Task: estimate the HSE06 result for Hg2Ta2O7 [Imma].
Answer: computed minimum vertical gap between the valence and conduction bands 2.01 eV and computed band gap with SOC 1.98 eV
In the lab, Hg2Ta2O7 (Fd-3m) shows a band gap of 1.8 eV.

Task: estimate the r2SCAN result for RbOH [P212121].
Answer: computed minimum vertical gap between the valence and conduction bands 4.27 eV

Q: What does HSE06 give for Tl2VO2F3 [Cm]?
A: The computed minimum vertical gap between the valence and conduction bands is 3.90 eV.

Task: estimate the HSE06 result for Ga4GeSiS4 [#156].
Answer: computed minimum vertical gap between the valence and conduction bands 1.36 eV

Task: estimate the HSE06 result for KBaVO4 [#164].
Answer: computed minimum vertical gap between the valence and conduction bands 5.52 eV

Task: estimate the HSE06 result for Zr2Ir2BiSb [#156].
Answer: computed minimum vertical gap between the valence and conduction bands 1.52 eV

Task: estimate the HSE06 result for Ba2CaWO6 [#87].
Answer: computed minimum vertical gap between the valence and conduction bands 4.37 eV
In the lab, it shows a band gap of 3.6 eV (powder, diffuse reflectance).

Task: estimate the HSE06 result for Na2SrP2 [#139].
Answer: computed minimum vertical gap between the valence and conduction bands 0.71 eV, calculated density 2.81 g/cm³ and decomposition energy ΔEd (compound minus competing phases) 81 meV per atom

Q: What does HSE06 give for Sr2HfZrO6 [#14]?
A: The computed minimum vertical gap between the valence and conduction bands is 5.54 eV and the calculated density is 6.55 g/cm³.

Task: estimate the HSE06 result for Na2HfCl6 [#162].
Answer: computed minimum vertical gap between the valence and conduction bands 5.56 eV

Task: estimate the HSEsol result for rock-salt SrSe [Fm-3m].
Answer: computed minimum vertical gap between the valence and conduction bands 3.59 eV, calculated density 4.63 g/cm³ and decomposition energy ΔEd (compound minus competing phases) -486 meV per atom
In the lab, it shows a smallest direct gap of 4.47 eV (NaCl structure, 2 K, at X) and a density of 4.54 g/cm³.

Task: estimate the r2SCAN result for SrHBr [#129].
Answer: computed minimum vertical gap between the valence and conduction bands 4.27 eV

Task: estimate the HSE06 result for K2MgMo2O8·2H2O [#2].
Answer: computed minimum vertical gap between the valence and conduction bands 5.98 eV

Task: estimate the r²SCAN+rVV10 result for Ca2Cu3O4Br2 [#139].
Answer: computed minimum vertical gap between the valence and conduction bands 1.40 eV

Task: estimate the HSE06 result for IrAsTe [#31].
Answer: computed minimum vertical gap between the valence and conduction bands 1.87 eV

Q: What does r²SCAN+rVV10 give for TlScO2 [#166] (NM calculation)?
A: The computed minimum vertical gap between the valence and conduction bands is 1.38 eV.

Q: What does HSE06 give for CoNbO4 [I41md]?
A: The computed minimum vertical gap between the valence and conduction bands is 3.47 eV.

Task: estimate the HSE06 result for PbBiO2Cl [#63].
Answer: computed minimum vertical gap between the valence and conduction bands 3.09 eV
Experiment gives it an optical gap of 2.45 eV (at an unstated temperature, by diffuse reflectance, on a powder).

Q: What does r2SCAN give for MnSiF6 [#225]?
A: The computed minimum vertical gap between the valence and conduction bands is 4.63 eV.

Task: estimate the PBE result for InTaF6 [#163].
Answer: computed minimum vertical gap between the valence and conduction bands 4.10 eV

Task: estimate the HSE06 result for Sb2Te2S [#11].
Answer: computed minimum vertical gap between the valence and conduction bands 1.05 eV

Task: estimate the r²SCAN+rVV10 result for CsAlCl4 [#62].
Answer: computed minimum vertical gap between the valence and conduction bands 6.23 eV

Q: What does HSE06 give for TmAgTe2 [#26] (remark: 4f levels left out)?
A: The computed minimum vertical gap between the valence and conduction bands is 2.21 eV.

Task: estimate the HSE06 result for KBaAs [#216].
Answer: computed minimum vertical gap between the valence and conduction bands 1.95 eV